Within r²SCAN, the Fe-Pd compound FePd3 in P63/mmc is found to have a magnetization M of 1.07 μB per atom. In experiments on FePd3 (Pm-3m), the saturation moment per atom is 1.147 μB (experimental moment per unit cell).
fcc Pd was studied in GGA-PBEsol, where its K0 equals 205 GPa. Experimentally, it has a bulk modulus of 182 GPa (293 K).
Within GGA-PBEsol, φ-In2Ag in I4/mcm (remark: without LO-TO splitting) is found to have a top zone-centre optical mode of 173 1/cm.
a crystal of SnSe grown at anion share 1 and a temperature of 350 °C, with sodium doping of 10^18.68 per cm³ was studied in VASP (PBEsol with hybrid band edges) (remark: in holes, at the solubility limit), where its log₁₀ of the upper limit on doping in cm⁻³ equals 19.62.
Within r²SCAN+rVV10, FeSbTe in P21/c is found to have a ρ of 8.39 g cm⁻³, an energy above the convex hull of competing phases of 65 meV/atom and an energy of cohesion of 3.42 eV atom⁻¹. Experimentally, it has a density of 7.97 g/cm³ (arsenopyrite type, 298 K, X-ray density).
Within r²SCAN, the Na-Tl-In-Ga compound Na3TlInGa in Imm2 is found to have a magnetization M of 0.00 μB per atom.
Cr3Ti3Si2B in P-62m was studied in r²SCAN, where its modulus of rigidity (G) equals 138 GPa and its elastic modulus equals 327 GPa.
RbBa2Nb3O10 in P1 was studied in HSE, where its E_form equals -2.83 eV atom⁻¹.
Within r²SCAN, La3Au3Sb4 (lanthanum gold antimonide) in I-43d is found to have a ρ of 9.32 g cm⁻³, an energy above the convex hull of competing phases of -69 meV/atom and an energy of cohesion of 4.31 eV atom⁻¹.
OsFeMnNaO6 in R3 was studied in r²SCAN, where its magnetization M equals 0.60 μB per atom.
Within r²SCAN, InGa3Se6 (indium gallium selenide) in P31 is found to have a ρ of 5.00 g cm⁻³, an energy above the convex hull of competing phases of 12 meV/atom and an energy of cohesion of 3.30 eV atom⁻¹.
the Nb-Ga-Sn compound Nb6GaSn in Pm-3 was studied in PET-OMat-S (machine-learned potential) (remark: doubtful: the cell and its end members may not have kept one structure), where its mixing energy relative to Nb3Sn and Nb3Ga in the Pm-3n structure equals 15.50 meV/atom.